Calculated properties

Formula, Space group, Case, observed, Functional, Remark, Top optical phonon [cm⁻¹]
cubic Al3W, No. 221, in the TiAl3 lattice, -, HISS+SOC, without LO-TO splitting, 342
MoPt4, R-3m, -, -, hybrid DFT (HSE06), without LO-TO splitting, 251
monoclinic NiAg3F6, No. 14, -, -, r2SCAN+U, without LO-TO splitting, 441
trigonal K2TeO3, No. 150, -, -, DFT (PBEsol), without LO-TO splitting, 746
RbAuS2, Pmmm, -, -, PET-OMat-S (machine-learned potential), without LO-TO splitting, 318
tetragonal Li2KRbSe2, No. 99, -, -, r2SCAN+D3(BJ), without LO-TO splitting, 373
tetragonal InZnSc2, No. 123, -, -, DFT (PBEsol), without LO-TO splitting, 227
Nb3Br8, R-3m, -, "highest zone-centre phonon 310 cm⁻¹ (300 K, polarized Raman scattering)", LAK, without LO-TO splitting, 295